Formula, Space group, Case, experimental value, Method, Remark, Result
trigonal HfTaSnSe6, P3m1, "Nb_Ta, on 1 of 4 sublattice sites", -, rev-vdW-DF2, -, ΔE_sub -0.19 eV
orthorhombic YNiPb, Pnma, -, -, DFT (r2SCAN), -, mean net atomic charge of Y from Bader analysis 1.64 e; mean net atomic charge of Ni from Bader analysis -0.75 e; mean net atomic charge of Pb from Bader analysis -0.89 e
tetragonal Ba2Mn2OSe2F2, I4/mmm, -, -, GW (G₀W₀@r2SCAN), -, Z(VBM) 0.73; quasiparticle renormalization factor Z at the CBM 0.71
orthorhombic Na2PdO2, Immm, "Va_Na, defect formation energy minimized over growth conditions", -, r2SCAN with HSE06 band edges, further charges may be stable, "E_f(q = 0, E_F = E_VBM) 1.17 eV; E_f(q = -1, E_F = E_VBM) 1.96 eV"
hexagonal SrPt2Cd3, P6/mmm, -, -, hybrid DFT (HSE06), -, lowest Γ-point phonon frequency excluding acoustic modes (imaginary reported as negative) 58.86 cm⁻¹
BaAg2F8, I-4, -, -, DFT (r2SCAN), -, Frohlich constant for electrons 15.6; average LO phonon energy 25 meV
orthorhombic C8H4CuN2O4, Pnma, -, -, r2SCAN+rVV10, -, DOS effective mass m_d* of the conduction band 17 m_0; N_c at 300 K 1.7e+21 cm^-3; energy offset of the next same-spin conduction band 0.00 eV; hole eff. mass 6.4 m_0; in-plane hole effective mass 4.4 m_0; effective hole mass for density of states calculations 10 m_0
hexagonal ordered Mo0.5W0.5N, P-6m2, same cell size and shape as ZrWN2, -, optB88-vdW, -, density of states within about 0.2 eV of the Fermi energy 0.802 states/eV per atom; mean Fermi speed 4.035 10⁵ m/s
tetragonal CuGaCl4, I-4, -2% (001) biaxial strain, -, DFT (r2SCAN), -, lowest Γ-point phonon frequency excluding acoustic modes (imaginary reported as negative) 59.56 cm⁻¹; mean clamped-ion dielectric constant 3.193; mean long-wavelength refractive index 1.787; birefringence (n_e − n_o) 0.078
MgCuAl4, Cmcm, -, -, DFT (r2SCAN), -, real permittivity ε′ at 633 nm -15; imaginary part of the dielectric constant at a wavelength of 633 nm 37
π-ErBO3, -, -, -, DFT (r2SCAN), -, electron m* at 16° relative to the a–b plane normal 1.2 m_0; m_e* (16° from [100]) 1.4 m_0; electron effective mass along the b axis 2.4 m_0
Th3Au4, R-3, -, -, DFT (r2SCAN), -, average Bader volume of Th 22.4 Å3; average Bader volume of Au 26.4 Å3
monoclinic CaLaCo, C2/m, -, -, r2SCAN+rVV10, -, Ca 3d partial density of states at the Fermi level per eV per Ca atom 0.33; La 5d partial density of states at the Fermi level per eV per La atom 0.97; La 4f partial density of states at the Fermi level per eV per La atom 0.069; Co 3d partial density of states at the Fermi level per eV per Co atom 0.50
zinc-blende ZnSe, F-43m, "Eu_Zn, defect formation energy minimized over growth conditions", -, r2SCAN with HSE06 band edges, further charges may be stable, "E_f(q = 0, E_F = E_VBM) 1.75 eV"
monoclinic SnSb4Se7, P2_1/m, -, -, DFT (r2SCAN), -, r2SCAN gap without SOC 0.47 eV
cubic TiCoIrZn, F-43m, -, -, DFT (r2SCAN), -, paramagnetic Curie temperature θ_p -151 K
Sm4Ge3S12, R3c, -, -, DFT (r2SCAN), without LO-TO splitting, highest Γ-point phonon frequency 423 cm⁻¹
monoclinic CaCuGe2O6, C2/c, -, -, DFT (r2SCAN), -, n(Cu 3d) per atom summed over filled states 9.2; centre of gravity of the occupied Cu 3d states with respect to the top of the valence band -2.35 eV; n(Ge 4s) per atom summed over filled states 0.5; centre of gravity of the occupied Ge 4s states with respect to the top of the valence band -8.76 eV; n(Ge 4p) per atom summed over filled states 1.0; centre of gravity of the occupied Ge 4p states with respect to the top of the valence band -5.73 eV
orthorhombic BS, Fmm2, -, "BS (rhombohedral layered r-BS, R-3m): band gap = 3.1 eV (powder, 300 K, UV-visible absorption spectroscopy)", DD-RSH-CAM, -, calculated band gap 3.39 eV
Sr3Al2ZrO8, P-3m1, -, -, DFT (r2SCAN), -, enthalpy of formation -3.31 eV/atom
cubic K3SbTe3, P2_13, -, -, r2SCAN+rVV10, -, shear modulus G 7.6 GPa; elastic modulus 19.1 GPa; negative ratio of transverse to axial strain 0.26; density 3.78 g/cm^3; bulk modulus 13.2 GPa; universal anisotropy index A^U 0.05
LiTa3O8, C2/c, "Li on Ta's site, site 8f at 0.24 0.09 0.75", -, r2SCAN with HSE06 band edges, -, unpaired electron number in the q = +4 state 0.00; unpaired electron number in the q = +3 state 1; unpaired electron number in the q = +1 state 1; unpaired electron number in the q = 0 state 0.00; unpaired electron number in the q = -1 state 1; unpaired electron number in the q = -2 state 0.00
cubic TaVMn4, F-43m, -, -, DFT (r2SCAN), -, DOS at the Fermi level (SOC included) 0.66 per eV per atom; spin-orbit-corrected cohesive energy E_coh 4.15 eV/atom
tetragonal MgIr3, I4/mmm, "H_i^×, supercell size: 32 atoms", -, r2SCAN+SOC, -, density of states within about 0.4 eV of the Fermi energy 0.618 states/eV per atom
ZnGaON, Pca21, C on N's site, -, r2SCAN with HSE06 band edges, -, emission FWHM at 300 K for hole capture in charge state -1 0.42 eV
antifluorite Be2C, -, -, "cohesive energy = 5.12 eV per atom (cubic, atomization energy from thermochemical data at 298 K), density = 2.44 g/cm³ (ceramic, true specific gravity)", DFT (r2SCAN), -, E_hull 0.0 meV atom⁻¹; cohesive energy E_c 5.36 eV/atom; density 2.47 g/cm^3
tetragonal FeRh5Ga2, I4/mmm, -, -, DFT (r2SCAN), -, ε_2 at 3 eV excluding the intraband (Drude) term 16; ε_2 at 5 eV excluding the intraband (Drude) term 5.9
wolframite-type ScNbO4, P2/c, -, -, r2SCAN+D3(BJ), -, enthalpy of formation -3.39 eV/atom
tetragonal Tl2MgSnS4, I-42m, -, -, "the study of doping limits (r2SCAN, against HSE06's band edges)", -, n-type dopability limit below the conduction-band minimum (CBM) 0.34 eV
CdZn4Te4S, Imm2, -, -, DFT (r2SCAN), -, refractive index n_a (E ∥ a) 2.727; refractive index n_b (E ∥ b) 2.703; n_c 2.728
tetragonal YHfRh2, P4/mmm, -, -, DFT (r2SCAN), -, ε_2 at 0.5 eV excluding the intraband (Drude) term 49; ε_2 at 0.75 eV excluding the intraband (Drude) term 28; ε_2 at 1 eV excluding the intraband (Drude) term 20; ε_2 at 1.25 eV excluding the intraband (Drude) term 16; ε_2 at 1.5 eV excluding the intraband (Drude) term 15; ε_2 at 2 eV excluding the intraband (Drude) term 9.9
orthorhombic Cs2AuSb, Cmcm, -, -, DFT (PBEsol), doubtful, static relative permittivity 13.0